HSE run on B-vanadium(V) oxide [C2/c], vanadium-site Co (Co_V), sublattice concentration 1/8 finished: lattice constant a = 11.74 Å, unit cell dimension b = 4.676 Å, c lattice constant = 5.334 Å, mean dopant-site bond length (CN = 3) = 1.796 Å, change in cell volume per atom = -0.867 %
r²SCAN+rVV10 with HSE06 band edges run on ordered CdSe0.5S0.5 [P3m1], Cd-site Cr (CrCd), Wyckoff position 1b at (1/3, 2/3, 0.48) finished: E_ZPL (hole capture, initial charge 0) = 0.92 eV, relaxation energy E_rel (hole capture, initial charge 0) = 0.30 eV, mean phonon energy of the q → q + 1 hole-capture transition with q = 0 = 23 meV, lower bound on the Huang–Rhys factor S for hole capture in charge state 0 = 12.9, classical activation energy for non-radiative capture of a hole by the defect with charge 0 = 0.32 eV, free-to-bound emission peak (radiative hole capture, initial q = 0) = 0.62 eV
r²SCAN shifted to the HSE06 gap with spin–orbit coupling run on CaBi2O4 [Cm] finished: theoretical onset energy in excess of the band gap E_g = 0.42 eV, direct absorption onset at α = 10 μm⁻¹ = 3.03 eV, α_direct at λ = 589 nm = 0.00 per μm, maximum theoretical PV efficiency for a 0.5-micrometer-thick absorber (direct absorption only) = 9.9 %
r²SCAN+D3(BJ) run on ZnAl2O4 spinel [Fd-3m], -2.25% uniaxial strain along [111], other dimensions held (remark: without LO-TO splitting) finished: maximum zone-center phonon frequency (no LO-TO splitting) = 812 cm-1; vs measured: unstrained ZnAl2O4 (Fd-3m): highest zone-centre phonon 758 cm⁻¹ (single crystal, Raman)
r²SCAN shifted to the HSE06 gap run on LuCuB5O10 [Ibam] finished: n (E ∥ a, λ = 589 nm) = 1.62, b-axis refractive index at 589 nm = 1.73, refractive index at 589 nm for light polarized along c = 1.72
r²SCAN+rVV10 run on MgGe2Br6 [C2/m] finished: layer thickness z_max − z_min from atomic coordinates = 3.29 Å, layer strain upon isolation from the bulk = 0.0 %, interlayer d-spacing of the bulk = 6.31 Å, shortest interatomic distance between layers = 3.84 Å
HSEsol run on CaReF6 [R-3], ε_biax = +1% in the (11-20) plane finished: frequency of the lowest Γ-point optical mode (negative values denote imaginary frequencies) = 22.33 cm-1
r²SCAN+rVV10 run on AlTiS3 [Fddd] finished: calculated density = 3.14 g cm⁻³, E_hull (compound itself excluded from the hull) = 110 meV/atom, cohesive energy E_c = 4.93 eV per atom, electronic DOS g(E_F) = 0.09 per eV per atom
r²SCAN+U run on Ni3Mn3Te2O16 [Cm] finished: valence band edge splitting ΔE_v between spin channels = 0.50 eV, opposite-spin conduction band edge above the CBM = 1.43 eV
r²SCAN+rVV10 run on La2NiAs [Cmcm] finished: principal EFG component V_zz at the Ni site = 3.58 ×10²¹ V/m², EFG asymmetry parameter η at the Ni site = 0.88, modulus of the nickel nuclear quadrupole coupling e²Qq/h = 14.0 MHz, frequency of the uppermost Ni NQR line = 7.86 MHz, principal EFG component V_zz at the As site = 1.97 ×10²¹ V/m², EFG asymmetry parameter η at the As site = 0.25
HSE06 with spin–orbit coupling run on CaBiO3 [R3], n-type conduction (remark: The electrons are so heavy that they may hop rather than move in bands, which the calculation assumes) finished: thermoelectric power (TEP) at 600 K with doping of 1e+18 per cubic centimetre = -812 uV/K, thermoelectric power (TEP) at 600 K with doping of 1e+19 per cubic centimetre = -614 uV/K, thermoelectric power (TEP) at 600 K with doping of 1e+20 per cubic centimetre = -415 uV/K, thermoelectric power (TEP) at 600 K with doping of 1e+21 per cubic centimetre = -214 uV/K
rVV10 run on In6Te3SeS2 [P1] finished: theoretical bandgap = 0.52 eV